Calculated properties

1. AsTe₃Y₄ (Cmmm, #65), compare: mixture: PBEsol volume V from the PBE functional revised for solids (PBEsol) 27.14 A^3/atom, E_f (PBEsol) -1.479 eV atom⁻¹
2. K6EuI8 (Fm-3m): r²SCAN+rVV10 net magnetic moment μ 0.47 Bohr magnetons per atom
3. BiInSn₂ (I4/mmm, #139): r²SCAN+rVV10 E_f 0.09 eV atom⁻¹
4. Tl3U2PuSe6 (C2/m): r²SCAN+rVV10 μ_U 2.56 μ_B, μ_Pu 4.98 μ_B
5. Cd₂P₄PbSi (I4̄2m, #121), lattice parameters set to Cd₂PbSiAs₄ values: HSE06 calculated band gap 0.00 eV
6. Cs (Fm-3m): BLYP mean atomic volume 125.1 A^3/atom [measured: Cs (Im-3m): volume 111.66 Å³/atom (78 K, diffraction)]
7. PdAs₂ (100) deposited on HfSiO₄ (110): r²SCAN+rVV10 (remark: this method failed a lab check: work of separation) W_sep 0.383 J m-2
8. double perovskite Ba₂NbO₆Yb: r2SCAN electron DOS mass mde 7.9 m_e, Nc at 300 K 5.6e+20 cm⁻³, ΔE to next CB (same spin) 2.09 eV, ΔE from CBM to opposite-spin CBM 2.07 eV, valence-band hole effective mass 3.8 m_e, valence-band density-of-states effective mass 4.0 m_e